Calculated properties

According to PBEsol+DMFT, MoP (Cmcm, No. 63) has a Sommerfeld coefficient γ of 3.110 mJ/(mol K²). When MoP (P-6m2) is measured, the Sommerfeld coefficient is 2.38 mJ/(mol K²) (from the heat capacity, on a single crystal).

According to PBEsol+DMFT, FeLu₃Sb (Pm-3m, No. 221) has a Sommerfeld coefficient γ of 12.175 mJ/(mol K²).

At the PBEsol+DMFT level, Te₄TiZr (P2/m, No. 10) shows a Sommerfeld coefficient γ of 5.526 mJ/(mol K²).

At the PBEsol+DMFT level, AgCo₄Ti (F-43m, No. 216) shows a Sommerfeld coefficient γ of 78.72 mJ/(mol K²).

According to PBEsol+DMFT, Ir₃Ni₃W₂ (P-6m2, No. 187) has a Sommerfeld coefficient γ of 15.744 mJ/(mol K²).

At the PBEsol+DMFT level, Ca₂LaNiSr (P4/mmm, No. 123) (ε_biax = -0.75% in the (100) plane) shows a Sommerfeld coefficient γ of 7.275 mJ/(mol K²).

At the PBEsol+DMFT level, CoGdGe₃ (I4mm, No. 107) shows a Sommerfeld coefficient γ of 4.150 mJ/(mol K²).

At the PBEsol+DMFT level, Al₅CoTi₂ (P4/mmm, No. 123) shows a Sommerfeld coefficient γ of 20.768 mJ/(mol K²).

According to PBEsol+DMFT, MoV₂ (Fd-3m, No. 227) has a Sommerfeld coefficient γ of 4.830 mJ/(mol K²).

At the PBEsol+DMFT level, ScV₂ (P6/mmm, No. 191) shows a Sommerfeld coefficient γ of 8.607 mJ/(mol K²).

At the PBEsol+DMFT level, Co₄Rh (I4/m, No. 87) shows a Sommerfeld coefficient γ of 53.85 mJ/(mol K²).

According to PBEsol+DMFT, CuMo (Pmmn, No. 59) has a Sommerfeld coefficient γ of 2.966 mJ/(mol K²).

According to PBEsol+DMFT, Fe2IrAl3 (P4/mmm) has a Sommerfeld coefficient γ of 27.684 mJ/(mol K²).

According to PBEsol+DMFT, Cr₅Ir (P4/mmm, No. 123) (+3% biaxial strain parallel to (001), zero out-of-plane strain) has a Sommerfeld coefficient γ of 22.986 mJ/(mol K²).

At the PBEsol+DMFT level, MoIr5 (Cmmm) (at 8 GPa) shows a Sommerfeld coefficient γ of 10.692 mJ/(mol K²).

According to PBEsol+DMFT, As₂CaP₂Pd₂ (Immm, No. 71) has a Sommerfeld coefficient γ of 1.925 mJ/(mol K²).

According to PBEsol+DMFT, SrIrNi (Imma) (-1.6% uniaxial strain along [100]) has a Sommerfeld coefficient γ of 7.056 mJ/(mol K²).

According to PBEsol+DMFT, As₄Fe(001) surface (C2/m, No. 12) (13.9 Å thin film) has a Sommerfeld coefficient γ of 5.340 mJ/(mol K²).

According to PBEsol+DMFT, PtS₇TeV₃ (R3m, No. 160) has a Sommerfeld coefficient γ of 83.20 mJ/(mol K²).

At the PBEsol+DMFT level, CrMn₂Si(110) surface (P4/mmm, No. 123) (3.9 Å thin film) shows a Sommerfeld coefficient γ of 39.768 mJ/(mol K²).

At the PBEsol+DMFT level, Pt₂RhRu₃(11-20) surface (P3m1, No. 156) (4.1 Å thin film) shows a Sommerfeld coefficient γ of 32.268 mJ/(mol K²).

At the PBEsol+DMFT level, NiS₆V₂ (C2/m, No. 12) shows a Sommerfeld coefficient γ of 20.871 mJ/(mol K²).

According to PBEsol+DMFT, MoO₆W₃ (R3, No. 146) has a Sommerfeld coefficient γ of 1.49 mJ/(mol K²).

At the PBEsol+DMFT level, TaCo2 (Fd-3m) shows a Sommerfeld coefficient γ of 17.283 mJ/(mol K²).

According to PBEsol+DMFT, As₂NiW (P6₃/mmc, No. 194) has a Sommerfeld coefficient γ of 3.216 mJ/(mol K²).

According to PBEsol+DMFT, L12 Ni₃Pt (Pm-3m, No. 221) (+1.5% biaxial strain parallel to (001), zero out-of-plane strain) has a Sommerfeld coefficient γ of 45.48 mJ/(mol K²).

According to PBEsol+DMFT, Ge2TiNbO6 (R3) has a Sommerfeld coefficient γ of 19.36 mJ/(mol K²).

According to PBEsol+DMFT, Ba₂CaMnO₆ (Fm-3m, No. 225) has a Sommerfeld coefficient γ of 40.97 mJ/(mol K²).

At the PBEsol+DMFT level, a (100) film of Ni₂SbZr₂ (~10 Å thick, indexed on the ordered crystal's axes) shows a Sommerfeld coefficient γ of 7.315 mJ/(mol K²).

At the PBEsol+DMFT level, HfPRh (P-62m, No. 189) shows a Sommerfeld coefficient γ of 2.628 mJ/(mol K²).

According to PBEsol+DMFT, the (001) surface of TaNb2O6 (P42/mnm) (4.4 Å film) has a Sommerfeld coefficient γ of 17.901 mJ/(mol K²).

At the PBEsol+DMFT level, AuCoLa₂Mg (P4/mmm, No. 123) shows a Sommerfeld coefficient γ of 7.010 mJ/(mol K²).